compound  symmetry  system  theory  result  experimental value
Cs3KRb2Au3Cl3  Cm, monoclinic  -  r2SCAN+D3(BJ)  lowest optical phonon at the zone centre (negative if imaginary) 28.63 cm⁻¹; mean electronic relative permittivity 3.037; long-wavelength refractive index (mean over directions) 1.743  -
ZnC4N2S4O8F12(001)  P2_1/c, monoclinic  F (out of NOF) termination above F, CF, NO (out of NOF), S, OF, S, O, C, O, ZnF4, O, C, O, S, OF, S and NOF  r2SCAN+rVV10  outer atoms move out from slab middle (F) -0.02 Å  -
CsPtAtO6  P312, trigonal  -  r2SCAN meta-GGA  electrons per atom (filled shells, Cs 5p) 6.0; band centre from the valence band top (filled shells, Cs 5p) -6.26 eV; electrons per atom (filled shells, Pt 5d) 7.4; band centre from the valence band top (filled shells, Pt 5d) -3.93 eV; electrons per atom (filled shells, At 6p) 1.7; band centre from the valence band top (filled shells, At 6p) -5.84 eV  -
Ni2GaAl2  P-3m1, trigonal  -  r2SCAN meta-GGA  field gradient Vzz (Ga) 12.8 ×10²¹ V/m²; field gradient's asymmetry (Ga) 0.00; quadrupole coupling size (Ga) 53.0 MHz; highest NQR line (Ga) 26.5 MHz; field gradient Vzz (Al) -2.50 ×10²¹ V/m²; field gradient's asymmetry (Al) 0.00  -
HgCdS2  I-42d, tetragonal  -  r2SCAN+rVV10 and r2SCAN  mean electronic permittivity 7.30  -
YFe2Al2B  P4/mmm  -  r2SCAN meta-GGA  states at the Fermi level per eV per atom of its element (Y 4d) 0.87; states at the Fermi level per eV per atom of its element (Fe 3d) 0.72; states at the Fermi level per eV per atom of its element (Al 3p) 0.18; states at the Fermi level per eV per atom of its element (B 2p) 0.085  -
PrCuSb2(101)  P4/nmm, tetragonal  Sb termination above CuSb  r2SCAN meta-GGA  work function 4.36 eV  -
monoclinic Ba2BiTaO6  -  uniaxial [001] strain of +1.5%, laterally clamped  evGW0@PBEsol  calculated band gap 3.56 eV  Ba2BiTaO6 (R-3): band gap 3.2 eV (film, 40 nm, optical absorption)